DFT results

YScIn2N4 (yttrium scandium indium nitride) (space group I4/mmm, no. 139) by hybrid DFT (HSE06) -> lowest optical phonon at the zone centre (negative if imaginary) 117.3 cm⁻¹
pyrochlore Sn2La2O7 by DFT (r2SCAN) -> shear modulus 85.6 GPa, Young's modulus 221 GPa, Poisson ratio 0.29, density 6.75 g/cm³, hydrostatic bulk modulus 173 GPa, universal anisotropy index 0.02 [experiment: bulk modulus 183 GPa (powder, synchrotron XRD in diamond anvil cell)]
Ca8Bi5Sb (space group I-4) by r²SCAN+rVV10 -> states at the Fermi level 0.68 per eV per atom
K2SnTeO6 (space group R3) by DFT (r2SCAN) -> field gradient Vzz (Sn) 4.37 ×10²¹ V/m², field gradient's asymmetry (Sn) 0.00, field gradient Vzz (Te) 1.09 ×10²¹ V/m², field gradient's asymmetry (Te) 0.00
BaAg2SnSe4 (space group I222), K on Ba's site by r²SCAN+rVV10 with HSE06 band edges (remark: Its formation energy is below zero at every Fermi level, so either the crystal takes up this defect in bulk, or a competing phase that would limit it isn't listed) -> transition level above valence band (0/-1) 0.03 eV, transition level below conduction band (0/-1) 0.83 eV
Sc4Ti2N (space group I4/mmm) by DFT (r2SCAN) -> net moment 0.88 μB per atom
Ba2H2Se (space group P-3m1, no. 164) by r²SCAN+rVV10 -> isochoric specific heat at 298 K 0.268 J/(g K)
LuSc3N4 (space group P4/mmm) by BLYP -> density of states within about 0.2 eV of the Fermi level 0.032 states/eV per atom
Fm-3m Rb2O(100) on Fm-3m RbH(100) by r²SCAN+rVV10 -> work of separation 0.291 J/m², shortest distance across 2.80 Å, interface dipole -0.853 eV
In2AsSe (space group R-3m, no. 166) by DFT (r2SCAN) -> energy of formation -0.42 eV per atom
NaSnHPO4F (space group Pnma, no. 62) by hybrid DFT (HSE06) -> calculated band gap 4.53 eV
Sr6AgN (strontium silver nitride) (space group C2/m, no. 12) by r²SCAN+rVV10 -> shear modulus 10.1 GPa, Young's modulus 25.7 GPa, Poisson ratio 0.27, density 3.42 g/cm³, hydrostatic bulk modulus 18.0 GPa, universal anisotropy index 0.56
Y3Rh4Ge4 (yttrium rhodium germanide) (space group Immm, no. 71) by DFT (r2SCAN) -> mean Bader basin volume (Y) 14.6 Å³, mean Bader basin volume (Rh) 19.6 Å³, mean Bader basin volume (Ge) 18.8 Å³
C8H7IO (space group Cc, no. 9) by hybrid DFT (HSE06) -> calculated band gap 3.78 eV
HgCu2SiSe2S2 (space group C2, no. 5), p-type transport by HSE06 with spin–orbit coupling -> Seebeck coefficient at 900 K (doping 1e+18 per cm³) 712 μV/K, Seebeck coefficient at 900 K (doping 1e+19 per cm³) 518 μV/K, Seebeck coefficient at 900 K (doping 1e+20 per cm³) 328 μV/K, Seebeck coefficient at 900 K (doping 1e+21 per cm³) 171 μV/K
lanthanum monosilicide on top of aluminum arsenide (110) by DFT (r2SCAN) -> interface energy -0.693 J/m²
MoCd16Hg15O16Se16 (space group P1, no. 1) by DFT (r2SCAN) -> bulk modulus 59 GPa
ScGaB2O6 (space group R-3, no. 148) by DFT (r2SCAN) -> strongest infrared line 1230 cm-1, strongest infrared line's intensity 5335 km/mol, total infrared intensity 9709 km/mol, highest polar longitudinal frequency 1399 cm-1
Tl4SiS4 (space group Cc, no. 9) by r²SCAN+rVV10 -> bulk modulus 23 GPa
Ge, B_{Ge}–N_{Ge} complex by hybrid DFT (HSE06) -> transition level above valence band (0/-1) 0.59 eV, transition level below conduction band (0/-1) 0.16 eV, transition level above valence band (-1/-3) 0.68 eV, transition level below conduction band (-1/-3) 0.07 eV, transition level above valence band (-3/-4) 0.72 eV, transition level below conduction band (-3/-4) 0.03 eV
Nb-Ga-Al compound Nb2GaAl3 (space group R-3m, no. 166), at 3 gigapascals by DFT-PBEsol -> lowest optical phonon at the zone centre (negative if imaginary) 95.23 cm⁻¹
SrTeO3 (space group P21/c) by r²SCAN shifted to the HSE06 gap -> onset of direct absorption at 1 per μm 5.13 eV, calculated onset above band gap 0.14 eV, onset of direct absorption at 10 per μm 5.31 eV, direct absorption at 589 nm 0.00 per μm, efficiency of an ideal solar cell 0.5 μm thick by direct absorption 0.0 %
BiScTe3 (bismuth scandium telluride) (space group R3m, no. 160), n-type conduction by r²SCAN with spin–orbit coupling (remark: The undoped crystal's own electrons and holes change the coefficient by 10 μV/K or more up to 10¹⁹ per cm³ at 300 K, up to 10¹⁹ at 600 K and up to 10²⁰ at 900 K, and the second set's often at heavier doping and lower temperature too. Those values, of which some even have their sign reversed, hang on the gap, and on giving electrons and holes the same relaxation time. r2SCAN usually makes a gap too narrow. HSE06 gives these bands a gap of 0.02 eV) -> Seebeck coefficient at 300 K (doping 1e+18 per cm³) -30 μV/K, Seebeck coefficient at 300 K (doping 1e+19 per cm³) -115 μV/K, Seebeck coefficient at 300 K (doping 1e+20 per cm³) -68 μV/K
RaCrF4 (space group I4/mcm) by r²SCAN with spin–orbit coupling -> orbital moments (spins along a, Cr) -0.022 μB
CaRu2O6 (calcium ruthenium oxide) (space group Pnma, no. 62) by DFT (r2SCAN) -> electron mass (along b) 0.47 m_e, electron mass (along c) 6.0 m_e, electron mass (along a) 8.5 m_e
RbTl2MoF6 (rubidium thallium molybdenum fluoride) (space group P21/c, no. 14) by r²SCAN+U -> magnetisation 0.18 T
SrScP (space group P4/nmm) by r²SCAN+rVV10 -> energy of formation -1.06 eV per atom
Na2NiH5 (space group P4/mmm) by DFT (r2SCAN) -> colour CIELAB (L*) 65, colour CIELAB (a*) 1, colour CIELAB (b*) 2, colour CIELAB (C*) 2
La3PSe2 (space group Immm), neutral P-on-Se antisite, 30-atom cell by DFT-PBEsol -> density of states within about 0.4 eV of the Fermi level 0.436 states/eV per atom
MoSSe monolayer (Se side down) supported on scandium(0001) by r²SCAN+rVV10 with HSE06 band edges (remark: this method failed a lab check: a barrier's change between two contacts, against spectra) -> electron barrier 0.663 eV, hole barrier 1.284 eV
orthorhombic WO3 (space group Pbcn, no. 60), at 12 gigapascals by hybrid DFT (HSE06) (remark: doubtful: the result may have an error that comes from the set-up or the analysis) -> mean electron mass 0.46 electron masses [experiment: WO3 (P21/c) at ambient pressure: electron mass 0.9 m_e (298 K, approximate value)]
Rb3SmB2O6 (space group P-3m1, no. 164) by DFT (r2SCAN) (remark: 4f levels left out) -> energy above hull 0.0 meV/atom, density 4.38 g/cm³